crystal & symmetry & method & estimated Ce³⁺ 5d→4f emission energy [eV] \\
\hline
LaCuOSe & P4/nmm & an estimate of Ce³⁺'s light (r2SCAN+U ΔSCF and a learned potential's force constants, scaled to measurement) & 2.54 \\
perovskite gadolinium scandate & - & an estimate of Ce³⁺'s light (PBEsol ΔSCF and a learned potential's force constants, scaled to measurement) & 3.08 \\